Simulation summary

Q: What does r²SCAN+rVV10 give for Rb₂TeBr₂Cl₄ [I4/m]?
A: The bulk over shear modulus is 2.42, the longitudinal sound speed is 2.64 km/s, the transverse sound speed is 1.36 km/s, the mean sound speed is 1.53 km/s, the Debye temperature is 145 K and the minimum lattice thermal conductivity is 0.30 W/(m K).

Q: What does r²SCAN with spin–orbit coupling give for electrons in Ba2ScO3F [I4mm]?
A: The Seebeck coefficient at 300 K (doping 1e+18 per cm³) is -420 μV/K, the Seebeck coefficient at 300 K (doping 1e+19 per cm³) is -228 μV/K and the Seebeck coefficient at 300 K (doping 1e+20 per cm³) is -77 μV/K.

Task: estimate the DFT-r2SCAN result for C₄H₁₂BKO₁₂Sr [P1] (remark: signs depend on the cell's orientation).
Answer: second-harmonic coefficient (d12) 0.10 pm/V, second-harmonic coefficient (d33) 0.07 pm/V, second-harmonic coefficient (d16) -0.03 pm/V and second-harmonic coefficient (d11) 0.01 pm/V

Task: estimate the DFT-PBEsol result for Pd substituting for Pt in Pt2AgSe4 [I41/amd] (1 in 8).
Answer: substitution energy 0.05 eV

Q: What does DFT-r2SCAN give for LaSc₅Ru₄ [P4/mmm]?
A: The field gradient Vzz (La) is -18.9 ×10²¹ V/m², the field gradient's asymmetry (La) is 0.00, the quadrupole coupling size (La) is 94.3 MHz and the highest NQR line (La) is 20.2 MHz.

Q: What does r²SCAN with HSE06 band edges give for Al on Ge's site in kyanite-type Al2GeO5 [P-1] (site 2i at 0.31 0.29 0.67) (remark: further charges may be stable)?
A: The zero phonon line (electron capture at charge 0) is 4.21 eV, the relaxation energy (electron capture at charge 0) is 1.43 eV, the mean phonon energy (electron capture at charge 0) is 74 meV, the lower bound on the Huang Rhys factor (electron capture at charge 0) is 19.4, the classical barrier to nonradiative capture (electron capture at charge 0) is 1.34 eV and the emission peak if radiative (electron capture at charge 0) is 2.77 eV.

Task: estimate the DFT-r2SCAN result for a Pt-on-Pd substitution (next to 5 Mn and 9 Pd) in Mn₂Pd₃ [I4/mmm] (dopant: Pt, 16.7%) (remark: not the ground state; doubtful: the cells may differ in a second way, such as a distortion that only some of them made, so their differences needn't come from the stated change).
Answer: density of states within about 0.4 eV of the Fermi level 0.361 states/eV per atom and spin polarisation near the Fermi level -24.52 %

Task: estimate the MS1 result for ZrGeO₄ [I4₁md].
Answer: volume 11.3 Å³ per atom
When ZrGeO4 (I41/a) is measured, the volume is 10.41 Å³/atom (diffraction).

Q: What does DFT-r2SCAN give for MgRh₃B [Pm3̄m]?
A: The plasma frequency is 4.42 eV, the rms Fermi velocity is 4.03 ×10⁵ m/s and the resistivity times mean free path is 10.6 ×10⁻¹⁶ Ω m².

Task: estimate the r²SCAN+rVV10 result for CuAs₂F₈ [C2/m] (remark: elastically unstable).
Answer: density 3.66 g/cm³

Task: estimate the r²SCAN with spin–orbit coupling result for holes in CrN2 [P-6m2] (remark: The undoped crystal's own electrons and holes change the coefficient by 10 μV/K or more up to 10¹⁸ per cm³ at 600 K and up to 10¹⁹ at 900 K, and the second set's often at heavier doping and lower temperature too. Those values hang on the gap, and on giving electrons and holes the same relaxation time. r2SCAN usually makes a gap too narrow. HSE06 gives these bands a gap of 0.47 eV).
Answer: highest power factor over relaxation time (300 K) 6.2 ×10¹⁰ W/(m K² s), highest power factor over relaxation time (600 K) 19 ×10¹⁰ W/(m K² s) and highest power factor over relaxation time (900 K) 44 ×10¹⁰ W/(m K² s)

Q: What does r²SCAN with spin–orbit coupling give for holes in MgHgTe₂ [Pmn2₁] (remark: The undoped crystal's own electrons and holes change the coefficient by 10 μV/K or more up to 10¹⁸ per cm³ at 900 K, and the second set's often at heavier doping and lower temperature too. Those values hang on the gap, and on giving electrons and holes the same relaxation time. r2SCAN usually makes a gap too narrow. HSE06 gives these bands a gap of 1.14 eV)?
A: The Seebeck coefficient at 300 K (doping 1e+18 per cm³) is 458 μV/K, the Seebeck coefficient at 300 K (doping 1e+19 per cm³) is 272 μV/K, the Seebeck coefficient at 300 K (doping 1e+20 per cm³) is 128 μV/K and the Seebeck coefficient at 300 K (doping 1e+21 per cm³) is 25 μV/K.

Q: What does DFT-r2SCAN give for IrPd₂Al₈ [C2/m]?
A: The colour CIELAB (L*) is 79, the colour CIELAB (a*) is 2, the colour CIELAB (b*) is 1 and the colour CIELAB (C*) is 2.

Task: estimate the PET-OMat-S (machine-learned potential) result for Yb₂O₂Te [P3̄m1] (P = 3 GPa).
Answer: shear modulus (Hill average) 60.64 GPa, Young's modulus (Hill average) 154.8 GPa, elastic constant C11 179.7 GPa, elastic constant C12 84.19 GPa, elastic constant C13 74.87 GPa and elastic constant C33 214.5 GPa

Task: estimate the DFT-r2SCAN result for AlVO₄ [P1̄].
Answer: calculated least direct gap slope with log volume -2.40 eV and hydrostatic bulk modulus 119 GPa

Task: estimate the DFT-r2SCAN result for Ca₂Pt₃Ga₄Ge [P4̄m2].
Answer: field gradient Vzz (Ca) 1.57 ×10²¹ V/m², field gradient's asymmetry (Ca) 0.40, quadrupole coupling size (Ca) 1.55 MHz, highest NQR line (Ca) 0.327 MHz, field gradient Vzz (Ge) -10.7 ×10²¹ V/m² and field gradient's asymmetry (Ge) 0.00

Q: What does DFT-r2SCAN give for W₂Be₂C₃ [P6₃/mmc]?
A: The bulk modulus is 326 GPa.

Q: What does DFT-r2SCAN give for the (0001) surface of ZnRhF6 [R-3] (ending in 3 F over Rh, from the bulk band edges)?
A: The surface ionization energy is 9.12 eV.

Task: estimate the DFT-r2SCAN result for Mn₅Fe [Cmmm] (remark: metallic, and in good metals electrons carry most of the heat).
Answer: bulk over shear modulus 1.40, longitudinal sound speed 4.83 km/s, transverse sound speed 2.92 km/s, mean sound speed 3.23 km/s, Debye temperature 404 K and minimum lattice thermal conductivity 1.0 W/(m K)

Q: What does DFT-r2SCAN give for the (130) surface of La4HfN5 [I4] (ending in N over La4HfN3)?
A: The tensile surface stress averaged over directions is 1.6 N/m.

Q: What does DFT-r2SCAN give for Sr₃Pt₄Zn₇ [C2/m]?
A: The reflectance (450 nm) is 50 %, the reflectance (550 nm) is 63 %, the reflectance (633 nm) is 68 % and the reflectance (650 nm) is 68 %.

Q: What does MACE-MPA-0+D3(BJ) (machine-learned potential) give for GdVO4 [P4/nbm] (-1% uniaxial strain along [110])?
A: The lowest optical phonon at the zone centre (negative if imaginary) is 82.01 cm⁻¹.

Q: What does r²SCAN+rVV10 give for Ag₃PuI₂Cl₆ [C2/m]?
A: The formation energy is -1.12 eV per atom.

Q: What does r²SCAN+rVV10 give for FrRbH2 [P4/mmm]?
A: The electron effective mass is 0.50 electron masses.

Task: estimate the HISS result for Al₅As₃Sb₂ [R3m] (same cell size and shape as Ga₅As₃Sb₂).
Answer: calculated band gap 1.59 eV

Q: What does DFT-r2SCAN give for MnPd₆Cu [P4/mmm]?
A: The elastic constant (C11) is 208 GPa, the elastic constant (C12) is 148 GPa, the elastic constant (C13) is 150 GPa, the elastic constant (C33) is 211 GPa, the elastic constant (C44) is 77.2 GPa and the elastic constant (C66) is 76.6 GPa.

Q: What does DFT-r2SCAN give for Ca₃Cu₄Si₄ [Immm]?
A: The width of hyperbolic range is 0.00 eV and the mean interband ε2 from 800 to 2500 nm is 27.

Task: estimate the DFT-r2SCAN result for Fe6Pd12Zn [R-3].
Answer: nearest neighbours (Fe–Pd) 2.63 Å and nearest neighbours (Pd–Zn) 2.75 Å

Q: What does PBEsol+DMFT give for L12 CoPt₃ (uniaxial strain ∥ [110]: +0.75%)?
A: The largest lasting moment of a d shell in the paramagnet is 1.748 μB and the largest instantaneous moment of a d shell is 1.971 μB.

Q: What does DFT-r2SCAN give for Y2HfZrP4 [P2/m]?
A: The field gradient Vzz (Hf) is -3.37 ×10²¹ V/m², the field gradient's asymmetry (Hf) is 0.05, the quadrupole coupling size (Hf) is 274 MHz, the highest NQR line (Hf) is 58.8 MHz, the field gradient Vzz (Zr) is -1.54 ×10²¹ V/m² and the field gradient's asymmetry (Zr) is 0.07.

Q: What does r²SCAN+rVV10 shifted to the HSE06 gap give for C₄H₄ClCuN₂S [P1̄]?
A: The calculated onset above band gap is 0.00 eV, the onset of direct absorption at 10 per μm is 2.69 eV, the direct absorption at 589 nm is 0.00 per μm and the efficiency of an ideal solar cell 0.5 μm thick by direct absorption is 19.2 %.

Task: estimate the DFT-r2SCAN result for TiMnO₃-II (P = 7.5 GPa).
Answer: largest spin moment on one atom 4.401 μB
When TiMnO3 (R3c) at ambient pressure is measured, the ordered moment is 3.9 μB (for Mn, 2 K, neutron diffraction).